formula, symmetry, system, measured, functional, remark, result
AgCaP, P-62m, -, -, r2SCAN, -, imaginary dielectric function ε_2 (interband only) at 3 eV 18; imaginary dielectric function ε_2 (interband only) at 5 eV 7.8
NiCoTe2O6, C2, -, -, r2SCAN+U, -, effective valence band density of states (300 K) 5e+19 per cm³; VB1–VB2 splitting in the spin channel of the VBM 0.19 eV; magnitude of the VBM offset between spin channels 0.43 eV
Nb2SrLi2O7, Cmcm, -, -, r2SCAN, -, shear modulus of elasticity 77.3 GPa; Young's modulus E 191 GPa; lateral contraction ratio ν 0.24; volumetric mass density 4.71 g/cc; modulus of hydrostatic compression 110 GPa; universal elastic anisotropy index 0.75
Bi2AgCa, P4/nmm, non-spin-polarized, -, r2SCAN, -, formation energy from the elements -0.4 eV atom⁻¹
barium pernitride, I4/mmm, -, -, HSE06, -, theoretical minimum direct band gap 1.57 eV
CrSi2-type tantalum digermanide, -, -, -, r2SCAN, -, a-axis plasma energy 3.9 eV; plasma energy along the c axis 3.9 eV
orthorhombic perovskite calcium titanate, -, Bi_Ti defect, -, the study of a defect in DD-RSH-CAM (with r2SCAN's lattice and size correction), -, donor level below the CBM (DD-RSH-CAM) 1.64 eV; defect acceptor level above the VBM (DD-RSH-CAM) 3.28 eV; DD-RSH-CAM depth of the defect's deepest level from the nearer band edge 1.64 eV
claudetite II (As2O3), P21/c, -, -, r2SCAN+rVV10, -, mean Bader atomic volume of arsenic 17.3 Å^3; mean Bader atomic volume of oxygen 15.1 Å^3
BiMg2CaN, P4/mmm, -, -, r2SCAN, -, shortest Mg–N bond length 2.22 angstrom; shortest Ca–N bond length 2.43 angstrom; shortest Ca–Bi bond length 3.14 angstrom
La4Mg3In, R-3m, -, -, r2SCAN, -, real relative permittivity (n² − k²) at 633 nm -4.2; ε″(633 nm) 20
SrMg(100)/CaO(100) stack, -, -, -, r2SCAN+rVV10 with HSE06 band edges, this method failed a lab check: a barrier's change between two metals on one substrate, n-SBH 1.41 eV; p-SBH 3.90 eV
CdCl2-type cobalt chloride, R-3m, -, volume = 21.09 Å³/atom (diffraction), r2SCAN0, -, atomic volume 22 A^3/atom
non-crystalline O0.7143Nb0.2857, -, "Li_i defect, average over sites, Fermi level at the valence band maximum, chemical potential of Li set to bcc metal", -, r2SCAN, the same calculation in HSE06 failed its lab check; a learned potential made the glass, formation energy of the defect with charge +1 -4.83 eV; formation energy of the defect with charge 0 -1.74 eV
Mo4GdNa5O16, I41/a, -, -, r2SCAN, -, largest phonon frequency in the Brillouin zone 950 cm-1; highest long-wavelength LO phonon frequency ω_LO 948 cm-1; DOS-weighted average phonon frequency ω_av 352 cm-1; Debye temperature from the mean lattice vibrational frequency 675 K; largest phonon band gap 335 cm-1; zero-point energy 65.5 meV/atom
ordered YGa0.2Al0.8(110) surface, P4/mmm, slab thickness = 10.1 Å, -, r2SCAN, -, vacuum work function 3.3 eV
Mg2Sr2Sb3, C2/m, -, -, r2SCAN+rVV10, -, conduction-band effective mass 17° off the bc-plane normal 0.30 m₀; electron effective mass m_e* along the b direction 0.41 m₀; effective electron mass at 17° to the c direction 4.2 m₀
AuSi7P16O56, P-1, -, -, r2SCAN, the magnetic order is undecided, maximum magnetic moment on an individual atom 0.38 Bohr magnetons; saturation magnetization 0.01 T
V2H, P42/mnm, -, -, "r2SCAN, with independent particles", -, film extinction coefficient at 365 nm 3.91; film refractive index at 365 nm 3.04
SnAuV4C2, P-6m2, -, -, r2SCAN, -, "Sn 5p orbital occupancy per atom 2.8; C 2p orbital occupancy per atom 3.3; carbon 2p band centre (filled states only, Fermi level at zero) -4.58 eV"
non-crystalline Zn0.54Ge0.3Sn0.16O1.46, -, -, -, r2SCAN+rVV10, a learned potential made the glass, dielectric constant (electronic part) 3.77; static relative permittivity 12.0
ZnFe2Mn, P4/mmm, -, -, r2SCAN, -, atomic volume 13 A^3/atom
C19H14O3, P-1, -, -, r2SCAN+rVV10 shifted to the HSE06 gap, -, n_∞ 1.86; optical dielectric constant 3.44; refractive index n (λ = 589 nm) 1.94; Δn(λ → ∞) 0.404; birefringence Δn at 589 nm 0.491; Abbe number V_d 12
Ba5SeS4, Immm, -, -, r2SCAN+rVV10 and r2SCAN, -, wavenumber of the most intense infrared band 153 cm-1; I_IR of the strongest band 850 km/mol; total IR intensity 3351 km/mol; highest polar longitudinal optical phonon frequency 251 cm-1
Sr4GeTe5, I4, -, -, r2SCAN, signs depend on the cell's orientation, nonlinear optical coefficient d33 33.2 pm/V; nonlinear optical coefficient d31 12.0 pm/V
PtCuGaIn, F-43m, -, -, rSCAN, -, atomic volume 16 A^3/atom
In2O3, Pnma, -, "In2O3 (cubic bixbyite, Ia-3): highest zone-centre phonon = 636.2 cm⁻¹ (single crystal, 10 K, Raman spectroscopy)", r2SCAN, has imaginary modes; without LO-TO splitting, highest optical phonon frequency at Γ 620 cm-1
ordered cubic perovskite lead indium niobate, -, -, -, PET-OMat-S (machine-learned potential), -, atomic volume 14 A^3/atom
AgCo3Ru, R3m, P = 8 GPa, -, PBEsol, -, net spin moment 0.9 μB/atom
In4Sr, I4/mmm, -, -, r2SCAN, -, mean Bader atomic volume of strontium 23.0 Å^3; mean Bader atomic volume of indium 30.7 Å^3
BiTlLi2O4, I-42m, -, -, r2SCAN, -, formation energy from the elements -1.4 eV atom⁻¹
Al3BaSi, I4mm, -, -, rev-vdW-DF2, doubtful: it includes the strain energy of another functional's geometry, formation energy from the elements -0.3 eV atom⁻¹
CaAsS3, P21/c, -, -, r2SCAN, -, bulk modulus divided by modulus of rigidity 2.01; longitudinal elastic wave velocity (v_l) 4.31 km/s; transverse sound velocity 2.36 km/s; average acoustic velocity 2.63 km/s; Θ_D 273 K; theoretical minimum κ_L 0.61 W/mK